Calculated properties

When amorphous Si68Li21Y11 oxide is calculated with r2SCAN+rVV10 (remark: a learned potential made the glass), the electronic dielectric constant εel is 2.46 and the ε(0) is 6.22.

When scheelite-type scandium vanadate in I41/a (ε_[110] = -0.8%, uniaxial) is calculated with PET-OMat-S (machine-learned potential), the cell volume per atom is 10.8 Å³/atom. In the lab, unstrained ScVO4 (I41/amd) shows a volume of 11.79 Å³/atom (296 K, diffraction).

We ran r2SCAN+rVV10 on Zr4GeTe5 in C2/m and found that its density of states at the Fermi level with spin-orbit coupling is 0.41 per eV per atom.

When Cu2TiO4 in C2/c is calculated with r2SCAN, the E_f is -1.81 eV per atom.

We ran r2SCAN+rVV10 on Dy2Te5O13 in P-1 and found that its minimum Te–O interatomic distance is 1.86 Å and its minimum Dy–O interatomic distance is 2.20 Å.

When KZnF3 (100) on a Si (100) substrate is calculated with r2SCAN+rVV10, the shortest nearest-neighbour distance across the interface is 1.92 Å and the interface dipole is -1.60 eV.

When TaB2 (10-11) on a Ni (110) substrate is calculated with r2SCAN+rVV10, the ideal work of separation is 3.64 J m⁻², the shortest nearest-neighbour distance across the interface is 1.90 Å and the contact potential difference V_CPD is 0.149 eV.

We ran HSE06 on a zinc dopant on a gallium site in beta-gallium(III) oxide in C2/m (remark: shallow levels aren't counted) and found that its most positive stable net charge is 1 e and its lowest stable charge state q_min is -1 e.